{"formula": "monoclinic CsKLaBiS4", "sg": "P2/m", "xc": "PET-OMat-S+D3(BJ) (machine-learned potential)", "bulk modulus B [GPa]": 40}
{"formula": "hexagonal-diamond germanium", "sg": "P6_3/mmc", "xc": "r2SCAN", "bulk modulus B [GPa]": 71, "experiment": "Ge (Fd-3m): bulk modulus = 77.2 GPa"}
{"formula": "cubanite (CuFe2S3)", "xc": "PBE+U", "bulk modulus B [GPa]": 60, "experiment": "bulk modulus = 55.3 GPa (orthorhombic cubanite, single crystal, 300 K, single-crystal X-ray compression)"}
{"formula": "HfTiPd4Al2", "sg": "P-6m2", "xc": "PET-MAD-S 1.6 (machine-learned potential)", "bulk modulus B [GPa]": 154}
{"formula": "monoclinic MgPb2SnS4 (magnesium lead tin sulfide)", "sg": "C2/m", "xc": "r2SCAN", "bulk modulus B [GPa]": 57}
{"formula": "monoclinic Tb(SO4)F·H2O", "sg": "P2_1/c", "xc": "r2SCAN", "bulk modulus B [GPa]": 63}
{"formula": "monoclinic CoAg3Cu4 intermetallic", "sg": "P2/m", "xc": "EAM (force field)", "bulk modulus B [GPa]": 124}
{"formula": "orthorhombic ordered PbS0.6Se0.4", "sg": "Immm", "xc": "MACE-MPA-0 (machine-learned potential)", "bulk modulus B [GPa]": 47}